DFT results

GGA-PBEsol gives orthorhombic AlSc2Si2 in Immm a lowest optical phonon frequency at Γ (imaginary shown as negative) of 158.0 1/cm, an electron-phonon coupling parameter of 0.314 and an electronic mean free path ℓ at 300 K of 8.123 nm.
r²SCAN gives monoclinic NaPdO5As in C2/c a Pd 4d partial density of states at the Fermi level per eV per Pd atom of 0.58, an As 4s partial density of states at the Fermi level per eV per As atom of 0.021, an As 4p partial density of states at the Fermi level per eV per As atom of 0.025 and an O 2p partial density of states at the Fermi level per eV per O atom of 0.18.
SevenNet-0 (machine-learned potential) gives GdY5Ag4Al2 in I4/mmm a bulk modulus B of 63 GPa.
r²SCAN predicts that orthorhombic PdLi2P2O7 in Imma has a CBM effective mass of 4.70 m_e.
HSE predicts that an Ir_Fe center in rhombohedral FeLa2LiO6 in R-3 (1 out of 4) (remark: not the ground state; doubtful) has a calculated widest DOS gap near the Fermi level EF of 1.372 eV.
a hybrid's calculation of manganese's light (HSE06 ΔSCF on r2SCAN+U's structure, scaled to measurement) predicts that orthorhombic HfBeMgO4 in Pnma has a Mn²⁺ emission energy of 1.86 eV.
r2SCAN+U+rVV10 shifted to the HSE06 gap predicts that monoclinic CrInI6 in C2 has a refractive index (589 nm, 30° from c) of 2.70, a n(589 nm) at 29° from the a axis of 2.81 and a refractive index n at 27° from [010] (λ = 589 nm) of 2.84.
r²SCAN predicts that orthorhombic Sc2SrO4 in Cmcm has a formation enthalpy of -3.62 eV atom⁻¹.
r²SCAN gives orthorhombic Au4Pt3La2 in Fmmm a density of states at the Fermi level of 0.40 per eV per atom.
r²SCAN predicts that hexagonal Al6Y2La in P6/mmm has an interband imaginary permittivity ε″ at 3 eV of 16 and an interband imaginary permittivity ε″ at 5 eV of 7.9.
r2SCAN+U predicts that rhombohedral FeCuLa2O6 in R-3 has a number of 3d electrons per iron atom in filled states of 5.6, an occupied Fe 3d band center relative to the valence band maximum of -5.85 eV, a number of 2p electrons per oxygen atom in filled states of 4.9 and an occupied O 2p band center relative to the valence band maximum of -2.85 eV.
r²SCAN predicts that orthorhombic ZrCaO3 in Cmcm (temperature: 300 K) has a lattice thermal conductivity of 7.2 W m⁻¹ K⁻¹, an isotopically pure κph of 7.3 W m⁻¹ K⁻¹, a phonon thermal conductivity κph in grains of size 100 nm of 5.7 W m⁻¹ K⁻¹, a phonon thermal diffusivity of 2.8 mm²/s, a volumetric heat capacity at constant volume of 2.61 MJ/(m³ K) and a heat-capacity-weighted anharmonic phonon linewidth as a percentage of frequency of 2.6. In the lab, ZrCaO3 (Pnma) shows a thermal conductivity of 4.6 W/(m K) (commercial dielectric ceramic grade).
PET-OMat-S (machine-learned potential) predicts that Ti2GeC MAX phase in P63/mmc has a lowest optical phonon frequency at Γ (imaginary shown as negative) of 100.8 1/cm.
r²SCAN predicts that rhombohedral Rh7Ba3Si2 in R-3m has a ρλ along the worst axis of 24.1 ×10⁻¹⁶ Ω m².
r²SCAN predicts that triclinic Rh5CoNb4 in P-1 has a Drude plasma energy ħΩ_p of 2.89 eV, a r.m.s. Fermi speed of 2.61 ×10⁵ m/s, a ρ0 × λ of 17.2 ×10⁻¹⁶ Ω m², a lowest free-carrier plasma energy of 2.32 eV, an ωp,max of 3.64 eV and a resistivity scaling figure of merit ρλ for the best axis of 11.4 ×10⁻¹⁶ Ω m².
r2SCAN+rVV10 predicts that NbSb2(001) on a hexagonal GaN(11-20) substrate has a shortest interatomic distance across the interface of 2.03 Å and an interfacial dipole of -0.68 eV.